Simulation summary

chalcopyrite-type ZnSnP2, +2.4% isotropic strain within the (100) plane
functional: PBEsol
remark: without LO-TO splitting
highest zone-center phonon: 338 cm-1

barite-type BaSeO4
functional: r²SCAN
remark: without LO-TO splitting
highest zone-center phonon: 935 cm-1

Hf1 P2 V3 (I4mm, No. 107), +0.75% isotropic strain within the (110) plane
functional: r²SCAN
remark: without LO-TO splitting
highest zone-center phonon: 415 cm-1

Na1 P1 S2 (C2/c, No. 15)
functional: PBEsol
remark: without LO-TO splitting
highest zone-center phonon: 466 cm-1

Cu1 Ga1 Ni1 (Amm2, No. 38)
functional: PBEsol
remark: without LO-TO splitting
highest zone-center phonon: 328 cm-1

Ag2MoO4 (Fd-3m)
functional: optB88-vdW
remark: without LO-TO splitting
highest zone-center phonon: 829 cm-1
experiment: highest zone-centre phonon 872 cm⁻¹ (powder, 295 K, micro-Raman)

Ag1 F6 K1 Rb1 (Cm, No. 8)
functional: r²SCAN
remark: without LO-TO splitting
highest zone-center phonon: 584 cm-1

Mo1 Pb3 S6 Se2 (C2/m, No. 12)
functional: PET-MAD-S 1.6 (machine-learned potential)
remark: without LO-TO splitting
highest zone-center phonon: 334 cm-1